Computed values

With HSE06 hybrid DFT, we obtain for H2LaO4Yb (Pm, no. 6) (-2.4% biaxial strain in the (100) plane) a lattice parameter a of 4.404 Å, a cell parameter along the b axis of 3.630 Å, a unit cell dimension c of 5.999 Å, a crystal density of 6.869 g/cm3, a mean distance to the closest neighbouring atom of 1.614 Å and a d_min(Yb–first shell) of 2.214 Å.
Calculations on TbVO4 (I41/amd) with MS2 yield a lattice parameter a of 7.142 Å and a unit cell dimension c of 6.270 Å. As measured, it has a = 7.166, c = 6.317 Å (zircon, powder x-ray diffraction).